| Formula | Space group | Case | experiment | Functional | Result |
|---|---|---|---|---|---|
| CaOF | C2/m | - | - | HSE06+BSE | binding energy Eb of the lowest-energy direct exciton 3.493 eV; refractive index at 589 nm including excitonic effects 1.681 |
| Os₄TaHfSc₂ | R3̄m | (112̄3) facet | - | r²SCAN | work function Φ 3.84 eV |
| Ba8Au2S | C2/m | - | - | r²SCAN | DOS(EF) (with SOC) 0.75 per eV per atom |
| MgO (100)/ZnCr₂O₄ (100) | - | - | - | r²SCAN+rVV10 | shortest nearest-neighbor distance across the interface 1.97 Å; interfacial dipole shift -1.27 eV |
| Cu₃Rb₂Br₈ | P1̄ | - | - | r²SCAN+rVV10 | nearest-neighbour Cu–Br distance 2.39 Å; nearest-neighbour Rb–Br distance 3.37 Å |
| CaCu3O(PO4)3 | P21/m | - | - | HSE06 | calculated minimum direct band gap 1.03 eV |
| indium(III) antimonide (InSb) | R3̄m | - | InSb (F-43m): volume = 33.98 Å³/atom (diffraction) | PBEsol | V/N 27.5 Å³ per atom |
| Pb4Zr3TiO12 | I4mm | Zr 3d core level, reference: zirconium, in space group 194 | - | r²SCAN | binding energy with respect to the top of the valence band 179.45 eV; XPS binding energy shift 0.65 eV; core-level shift in the initial-state approximation -1.37 eV; final-state contribution to the core-level shift 2.02 eV |